Computed values

1. LaCuOS(001) [P4/nmm]/SrSe(100) [Fm-3m]: r2SCAN+rVV10 with HSE06 band edges VBM of LaCuOS relative to SrSe 0.814 eV, CBM of LaCuOS relative to SrSe 0.731 eV
2. K2Re3S6 (space group #15): r2SCAN+SOC SOC-corrected r2SCAN band gap 1.64 eV
3. NaLaCu2As2 (space group #164): DFT-r2SCAN NN Cu–As separation 2.43 angstrom, NN Na–Cu separation 3.10 angstrom, NN La–As separation 3.12 angstrom
4. Ca2Pd2Au3 (space group #12): DFT-r2SCAN computed bandgap energy 0.00 eV
5. EuIrAl4Si2 (space group #123), Sr_Eu, 1/4 substitution: DFT-r2SCAN ΔE_sub 0.46 eV
6. AgMnTe2 (space group #72): r2SCAN+rVV10 exfoliation energy (E_exf) 24.0 meV Å⁻², exfoliation energy E_exf 110 meV atom⁻¹, single-layer electronic density of states at the Fermi energy 0.30 per eV per atom, single-layer work function Φ 5.35 eV
7. NbMn4Rh (space group #216): DFT-r2SCAN mean atoms-in-molecules (AIM) charge on Nb 0.99 e, mean atoms-in-molecules (AIM) charge on Mn 0.00 e, mean atoms-in-molecules (AIM) charge on Rh -0.97 e
8. Ba8SrSb6 (space group #148): r2SCAN and r2SCAN+rVV10 static dielectric constant ε_0 17.3
9. RhF5 (space group C2/c): r2SCAN+rVV10 elastic stiffness constant C46 0.2 GPa
10. M-YTaO4: DFT-HSE06 computed bandgap energy 5.74 eV [lab value: band gap = 5.0 eV (transmittance)]
11. SrTiF6 (space group #166), (0001) plane strained biaxially by -2.25%, remaining dimensions unchanged: DFT-HSE06 computed min. direct gap 6.675 eV
12. N substituting for Si at the interface between GaP and the Si(001) substrate, 1.69×10¹⁴/cm²: DFT-HSE06 (remark: another sort of site lies lower) solute segregation energy ΔE_seg referenced to a bulk-like site in Si -0.55 eV, change in ΔE_v and ΔE_c (GaP − Si) -0.03 eV
13. Y10In3Te3 (space group #189): DFT-r2SCAN Y 4d PDOS at E_F (states/eV/Y atom) 0.62, In 5s PDOS at E_F (states/eV/In atom) 0.005, In 5p PDOS at E_F (states/eV/In atom) 0.14, Te 5s PDOS at E_F (states/eV/Te atom) 0.007, Te 5p PDOS at E_F (states/eV/Te atom) 0.038
14. ScZr3Sb2 (space group #107): r2SCAN+rVV10 W_adh with MgO(001) (DFT, r²SCAN+rVV10) 0.96 J/m2, ratio of work of adhesion to work of cohesion for the interface with MgO(001) (DFT, r2SCAN+rVV10) 0.37
15. CaAlGeF (space group #129): DFT-r2SCAN modulus of the aluminum nuclear quadrupole coupling e²Qq/h 0.231 MHz, frequency of the uppermost Al NQR line 0.069 MHz, Ge-site V_zz -0.52 ×10²¹ V/m², (V_xx − V_yy)/V_zz at the Ge site 0.00, modulus of the germanium nuclear quadrupole coupling e²Qq/h 2.44 MHz, frequency of the uppermost Ge NQR line 0.407 MHz
16. C16H20S2 (space group C2221): r2SCAN+rVV10 S-site V_zz -26.8 ×10²¹ V/m², (V_xx − V_yy)/V_zz at the S site 0.71, modulus of the sulfur nuclear quadrupole coupling e²Qq/h 45.1 MHz, frequency of the uppermost S NQR line 24.3 MHz
17. YIr3P (space group I4mm): DFT-r2SCAN G-modulus 82.5 GPa, modulus of elasticity 221 GPa, Poisson's ratio σ 0.34, density ρ 14 g/cm³, K 224 GPa, elastic anisotropy (universal index) 0.38
18. Pd3AgBi (space group #11): DFT-r2SCAN imaginary part of the dielectric constant due to interband transitions at 0.5 eV 60, imaginary part of the dielectric constant due to interband transitions at 0.75 eV 45, imaginary part of the dielectric constant due to interband transitions at 1 eV 38, imaginary part of the dielectric constant due to interband transitions at 1.25 eV 33, imaginary part of the dielectric constant due to interband transitions at 1.5 eV 24, imaginary part of the dielectric constant due to interband transitions at 2 eV 18
19. LiMnO4 (space group #63): DFT-r2SCAN Li-site V_zz -0.023 ×10²¹ V/m², (V_xx − V_yy)/V_zz at the Li site 0.60, modulus of the lithium nuclear quadrupole coupling e²Qq/h 0.022 MHz, frequency of the uppermost Li NQR line 0.012 MHz, Mn-site V_zz -0.83 ×10²¹ V/m², (V_xx − V_yy)/V_zz at the Mn site 0.86
20. Cu2ZnGeSe4(001) [I-42m]/Cu2ZnSnS4(001) [I-4], lattice match 2: r2SCAN+rVV10 with HSE06 band edges VBM of Cu2ZnGeSe4 relative to Cu2ZnSnS4 -0.162 eV, CBM of Cu2ZnGeSe4 relative to Cu2ZnSnS4 -0.696 eV
21. SrNiSn (space group #12): SevenNet-0 (machine-learned potential) formation enthalpy -0.48 eV atom⁻¹
22. W0.25Fe0.75 (space group Im-3m), random alloy: DFT-r2SCAN alloy mixing energy E_mix 124.3 meV atom⁻¹, regular solution parameter Ω 0.663 eV per shared site, net spin magnetization 1.71 Bohr magnetons per atom, density ρ 11.49 g/cm³, unit-cell volume increase over the Vegard value -0.3 %
23. CoNbTe2(100) surface (space group #14): r2SCAN+rVV10 E_vac − E_F 4.50 eV
24. LiZrPdAl (space group #216): DFT-HSE06 computed direct band gap 1.45 eV, bandgap calculated with spin–orbit coupling (SOC) 1.07 eV